MACE-MPA-0 (machine-learned potential) gives tetragonal RhCo2Ni2Al5 (space group P4/mmm) (remark: without LO-TO splitting) a top optical phonon of 359 cm⁻¹.
r²SCAN predicts that hexagonal ScZrN (space group P-6m2) has a states at the Fermi level per eV per atom of its element (Sc 3d) of 0.33, a states at the Fermi level per eV per atom of its element (Zr 4d) of 0.48 and a states at the Fermi level per eV per atom of its element (N 2p) of 0.027.
r²SCAN predicts that Ta3Nb2Fe2 (space group I4/mmm) has a width of hyperbolic range of 0.00 eV and a mean interband ε2 from 800 to 2500 nm of 67.
r²SCAN gives B2 CaPd a volume of 21.5 Å³ per atom.
r²SCAN predicts that tetragonal SrCr2As2 (space group I4/mmm) (remark: metallic, and in good metals electrons carry most of the heat) has an electronic thermal conductivity by Wiedemann Franz at 300 K (PBEsol) of 17 W/(m K), a bulk over shear modulus of 1.98, a longitudinal sound speed of 4.24 km/s, a transverse sound speed of 2.33 km/s, a mean sound speed of 2.60 km/s, a Debye temperature of 281 K and a minimum lattice thermal conductivity of 0.65 W/(m K). Experimentally, it has a Debye temperature of 256 K (calorimetric, T^3 term of the heat capacity).
WC gives monoclinic AsNO (space group Cc) a mean electron mass of 0.56 electron masses.
HSE12s predicts that cubic TiS2 (space group Fd-3m) (+2.25% shear strain between [001] and [110]) has a calculated smallest direct gap of 0.235 eV.
r²SCAN gives hexagonal MgZnAl (space group P-62m) a resistivity from phonons at 300 K (in the basal plane) of 8.784 μΩ cm, a resistivity from phonons at 300 K (along c) of 7.152 μΩ cm, an electron-phonon coupling constant λ of 0.354 and an electrons' mean free path at 300 K of 14.48 nm.
r²SCAN gives rhombohedral Na4Np3ZrS8 (space group R-3m) a field gradient Vzz (Zr) of -1.23 ×10²¹ V/m², a field gradient's asymmetry (Zr) of 0.00, a quadrupole coupling size (Zr) of 5.23 MHz and a highest NQR line (Zr) of 1.57 MHz.
GGA-PBEsol predicts that the (10-10) surface of NbCrSi (space group P-62m) (17.1 Å film) has a mean distance to the nearest neighbour of 2.453 Å, a distance between the film's outermost nuclei of 15.62 Å and a shortest distance between two atoms of 2.317 Å.
r²SCAN predicts that FeCuAl2 (space group Fm-3m) has a log moment slope with log volume of 1.36 and a hydrostatic bulk modulus of 138 GPa.
r2SCAN+rVV10 gives cubic Ti3TaN (space group Pm-3m) a density of 7.84 g/cm³, an energy above competing phases of 78 meV/atom, a cohesive energy of 6.40 eV/atom and a states at Fermi level of 0.51 per eV per atom.
r2SCAN+rVV10 with HSE06 band edges predicts that the point defect Te(Cd) in cubic Cd4TeSe3 (space group P-43m) (under the most favorable growth conditions for the defect) has a formation energy with Fermi level in mid gap of 1.65 eV.
HSE06+SOC gives the junction between HgZnSe (Hg fraction 0.125) and ZnSTe (Te fraction 0.625), pseudomorphic on CdS(001) an electron barrier from the first layer into the second of 0.589 eV, a hole barrier from the first layer into the second of -0.401 eV, a calculated first layer's gap of 1.681 eV and a calculated second layer's gap of 1.870 eV.
SevenNet-l3i5 (machine-learned potential) gives Ba2GeO4 (space group Fddd) a lowest optical phonon at the zone centre (negative if imaginary) of 48.10 cm⁻¹.
r²SCAN predicts that cubic Gd3Ni6Al2 (space group Im-3m) has an energy of formation of -0.48 eV per atom.
SCAN gives tetragonal ZrSnSi2O8 (space group I-4) (periodic 1/1 multilayer) (remark: doubtful: it includes the strain energy of another functional's geometry) an energy of formation of -2.88 eV per atom.
r²SCAN predicts that monoclinic MgZn(TeO3)2 (space group C2/c) has an electron density of states mass of 2.3 m_e, an effective density of conduction states at 300 K of 8.6e+19 per cm³, a distance to the next conduction band of 0.00 eV, a hole mass of 2.2 m_e, a hole density of states mass of 4.2 m_e and an effective density of valence states at 300 K of 2.2e+20 per cm³.
r2SCAN+rVV10 shifted to the HSE06 gap gives trigonal Ta3SBr6Cl (space group P3m1) a refractive index at 589 nm (across c) of 2.32 and a refractive index at 589 nm (along c) of 2.74.
r²SCAN gives tetragonal WRu5Ga4 (space group P4/mmm) a nearest neighbours (Ru–Ga) of 2.55 Å and a nearest neighbours (W–Ru) of 2.65 Å.
MACE-MPA-0 (machine-learned potential) predicts that BaCu2P2 (space group P4/nmm) has a volume of 18.6 Å³ per atom.
HSE gives L21 Co2FeAl (under uniaxial strain of -0.75% in the [111] direction) a volume of 11.4 Å³ per atom.
r2SCAN shifted to the HSE06 gap gives MgTiN2 (space group Pnma) a calculated onset above band gap of 0.43 eV, an onset of direct absorption at 10 per μm of 2.82 eV, a direct absorption at 589 nm of 1.1 per μm and an efficiency of an ideal solar cell 0.5 μm thick by direct absorption of 15.9 %.
DFT-LDA gives trigonal Hg2Be4S3Se3 (space group P3m1) a volume of 18.5 Å³ per atom.